DFT results

crystal	space group	case	measured	method	remark	result
monoclinic Ba₂Ni(OH)₆	P2₁/c, monoclinic	-	-	r²SCAN+U	-	vibrational free energy (50 K) 151 meV/atom; vibrational free energy (100 K) 150 meV/atom; vibrational free energy (200 K) 140 meV/atom; vibrational free energy (298 K) 124 meV/atom; vibrational free energy (600 K) 45 meV/atom; vibrational free energy (1000 K) -108 meV/atom
monoclinic Li₂NpSnSe₄	P2/m, monoclinic	-	-	DFT-r2SCAN	-	energy above hull 47 meV/atom; cohesive energy 3.86 eV/atom; density 5.89 g/cm³; formation energy with spin-orbit coupling -1.244 eV/atom
Ti3Nb3C2	Pmm2	-	-	PET-MAD-S 1.6 (machine-learned potential)	-	transverse speed of sound in a polycrystal 3.389 km/s; elastic Debye temperature 459.6 K
cubic Sr₂AlNbO₆ (strontium aluminum niobate)	Fm3̄m, cubic	+0.75% biaxial strain in the (111) plane	-	DFT-PBEsol	doubtful	hole mass (harmonic mean over directions) 1.143 m_e
Co2AlGe2	P-3m1	-	-	DFT-r2SCAN	-	resistivity from phonons at 300 K (in the basal plane) 12.32 μΩ cm; resistivity from phonons at 300 K (along c) 18.72 μΩ cm; electron-phonon coupling constant λ 0.222; electrons' mean free path at 300 K 12.33 nm
LuBiO3	C2/c	Bi on Lu's site, site 4c at 0.25 0.25 0, in the growth that favours it most	-	r²SCAN with HSE06 band edges	further charges may be stable	formation energy with Fermi level at valence band top (charge +2) -2.90 eV; formation energy with Fermi level at valence band top (charge +1) -1.04 eV; formation energy with Fermi level at valence band top (charge 0) 0.54 eV
kesterite Cu2ZnSnSe4	I-4	+4.5% shear strain between [110] and [001]	unstrained Cu2ZnSnSe4 (I-4): highest zone-centre phonon 236 cm⁻¹ (powder, Raman)	DFT-PBEsol	without LO-TO splitting	top optical phonon 224 cm-1
Fe2Co	I4/mmm	-	-	DFT-r2SCAN	-	interband ε2 (0.5 eV) 18; interband ε2 (0.75 eV) 19; interband ε2 (1 eV) 21; interband ε2 (1.25 eV) 22; interband ε2 (1.5 eV) 19; interband ε2 (2 eV) 17
monoclinic Na₂Dy₂B₂TeO₁₀	P2₁/c, monoclinic	-	-	r²SCAN shifted to the HSE06 gap	-	refractive index at long wavelengths 1.75; electronic permittivity 3.08; refractive index at 589 nm 1.78; birefringence at long wavelengths 0.017; birefringence at 589 nm 0.018; Abbe number 51
cubic K₂TaSnO₆	Fm3̄m, cubic	point defect Sb_Sn, 1 in 4	-	DFT-r2SCAN	-	lattice constant a 8.047 Å; mean distance from the doped site to its 6 nearest neighbours 1.995 Å; change in volume per atom -1.164 %
orthorhombic Rh₂OS₂	Pbcn, orthorhombic	-	-	r²SCAN+rVV10	-	calculated least direct gap 0.57 eV
rhombohedral CoMn₃O₈	R3̄m, rhombohedral	at 300 K	-	r²SCAN+U+rVV10	-	median speed (heat carriers along the worst direction) 1.7 km/s; median lifetime (heat carriers along the worst direction) 38 ps
LaAu2Li2	I4/mmm	-	-	DFT-PBEsol	-	lowest optical phonon at the zone centre (negative if imaginary) 65.00 cm⁻¹
trigonal CsHgScF₆	P312, trigonal	-	-	OFR2	-	energy of formation -2.84 eV/atom
triclinic TlSrFe₂Br₈	P1, triclinic	-	-	DFT-HSE06	-	calculated band gap 1.49 eV
NbPtZn	Cmcm	-	-	MACE-MPA-0 (machine-learned potential)	doubtful: it relaxed to a cell whose proportions differ from the given one's by over 8%	energy of formation -0.44 eV/atom
hexagonal Ca₃IrIn₃Sn₂	P6̄2m, hexagonal	(112̄0) slab, terminated by a half layer of In over 2 In and, on the other side, terminated by a half layer of In over 2 Ca	-	DFT-r2SCAN	-	mean surface energy 0.83 J/m²; mean tensile surface stress averaged over directions 0.6 N/m
tetragonal Si₃As₄	I4̄2m, tetragonal	-	-	G0W0@r²SCAN	-	calculated band gap by G0W0 0.91 eV
K2Fe(PO4)2	P-3	-	-	r²SCAN+U	-	electron density of states mass 10 m_e; effective density of conduction states at 300 K 8e+20 per cm³; distance to the next conduction band of its spin 2.49 eV; hole mass 26 m_e; hole density of states mass 13 m_e; effective density of valence states at 300 K 1.2e+21 per cm³
hexagonal W₂MoSe₆	P6̄m2, hexagonal	-	-	r²SCAN+rVV10	-	energy above hull 11 meV/atom; cohesive energy 4.99 eV/atom; density 8.13 g/cm³; formation energy with spin-orbit coupling -0.635 eV/atom
monoclinic YInSe₃	P2₁/m, monoclinic	-	-	DFT-HSE06	-	calculated band gap 1.98 eV
monoclinic In₃SbS₆	P2₁/m, monoclinic	-	-	r²SCAN+rVV10	-	field gradient Vzz (Sb) -15.3 ×10²¹ V/m²; field gradient's asymmetry (Sb) 0.04; quadrupole coupling size (Sb) 201 MHz; highest NQR line (Sb) 60.4 MHz
ScNiP	Pnma	neutral Sc vacancy, Sc-rich	-	DFT-r2SCAN	-	unrelaxed formation energy 3.82 eV; change of net moment 0.0 μB
junitoite (CaZn₂Si₂O₇·H₂O)	-	at 300 K	-	DFT-r2SCAN	-	median speed (heat carriers) 3.1 km/s
YAgMgF6	P42nm	Y on Mg's site	-	r²SCAN with HSE06 band edges	-	zero phonon line (hole capture at charge -1) 3.16 eV; relaxation energy (hole capture at charge -1) 1.38 eV; mean phonon energy (hole capture at charge -1) 35 meV; lower bound on the Huang Rhys factor (hole capture at charge -1) 39.3; classical barrier to nonradiative capture (hole capture at charge -1) 0.57 eV; emission peak if radiative (hole capture at charge -1) 1.78 eV
Na2DyHoS4	P2/m	-	-	DFT-r2SCAN	-	hole mass (along a) 0.75 m_e; hole mass (along b) 0.76 m_e; hole mass (normal to the ab plane) 2.8 m_e
tetragonal TaRh₂Zn	P4/mmm, tetragonal	-	-	DFT-HSE06	-	density of states within about 0.2 eV of the Fermi level 0.568 states/eV per atom; mean Fermi velocity 4.936 10⁵ m/s; shear modulus (Hill average) 51.63 GPa; Young's modulus (Hill average) 142.1 GPa; elastic constant C11 230.1 GPa; elastic constant C12 162.8 GPa
cubic La₃AsTe₃	I4₁32, cubic	-	-	r²SCAN+rVV10	-	bulk modulus 39 GPa
orthorhombic NbWCo	Fddd, orthorhombic	-	-	DFT-r2SCAN	-	volume 14.6 Å³/atom
hexagonal Au₂In₃	P6₃/mmc, hexagonal	(0001) slab, 13.2 Å film	-	mBEEF	doubtful	density of states within about 0.2 eV of the Fermi level 0.351 states/eV per atom
Cu2GeTeSe2	Imm2	-	-	DFT-r2SCAN	-	absorption of a small sphere in water (400 to 700 nm) 10 μm²/μm³; absorption of a small sphere in water (700 to 1350 nm) 5.1 μm²/μm³
cubic MgNbCoIr	F4̄3m, cubic	-	-	DFT-r2SCAN	-	energy of formation -0.39 eV/atom